First-principles data

We ran r2SCAN+rVV10 with HSE06 band edges on Mg on Hg's site in MgHgSn2As4 [I-4] (in the growth that favours it most) (remark: Its formation energy is below zero at every Fermi level, so either the crystal takes up this defect in bulk, or a competing phase that would limit it isn't listed) and found that its defect formation enthalpy with the Fermi energy at midgap is -0.13 eV.
Experiment gives unstrained BeO (P42/mnm) a volume of 6.97 Å³/atom (diffraction). We ran HSE06 hybrid DFT on β-beryllium monoxide (under biaxial strain of +2% in the (100) plane) and found that its V/N is 7.3 A^3/atom.
We ran r2SCAN + SOC on NiIr [P4/nmm] and found that its μ_orb of Ni (spins ∥ c) is 0.053 μB.
We ran r2SCAN meta-GGA on CoNiSi4 [P4/mmm] and found that its dip position in the reflection spectrum is 720 nm and its reflectance at the dip is 26 %.
When Ra3CaU2O9 [P-3m1] is calculated with r2SCAN+U, the CBM effective mass is 5.50 mₑ.
We ran r2SCAN+rVV10 on BiSn3Te4 [R-3m] and found that its color coordinate L* is 89, its a* is 3, its b* coordinate in CIELAB colour space is -1 and its C* value in CIELAB color space is 3.
When C40 niobium disilicide [P6222] is calculated with r2SCAN meta-GGA, the energy liberated by reaction with solid Al is 0.11 eV per Al atom and the mass of Al taken up in step 1 relative to initial sample mass is 54.3 %.
When Tm2Mn2Co15(10-11) surface [R-3m] is calculated with r2SCAN meta-GGA, the adsorption energy of intact N2 (r²SCAN) is -0.84 eV.
We ran r2SCAN+rVV10 on TaMoSb [P4/nmm] and found that its ρλ along the worst axis is 31.6 ×10⁻¹⁶ Ω m².
When InGeSbO6 [P42nm] is calculated with r2SCAN meta-GGA, the mean vibrational wavenumber of the In sublattice is 188 1/cm, the mean vibrational wavenumber of the Ge sublattice is 267 1/cm, the mean vibrational wavenumber of the Sb sublattice is 241 1/cm and the mean vibrational wavenumber of the O sublattice is 481 1/cm.
When CrMo2Te2Se4 [Pc] is calculated with HSE06 hybrid DFT, the theoretical VBM–CBM gap is 0.00 eV.
We ran HSE06 + SOC on electrons in Li5NbO5 [C2/m] and found that its highest power factor normalised by the relaxation time at room temperature is 17 ×10¹⁰ W/(m K² s), its highest power factor normalised by the relaxation time at 600 K is 43 ×10¹⁰ W/(m K² s) and its highest power factor normalised by the relaxation time at 900 K is 65 ×10¹⁰ W/(m K² s).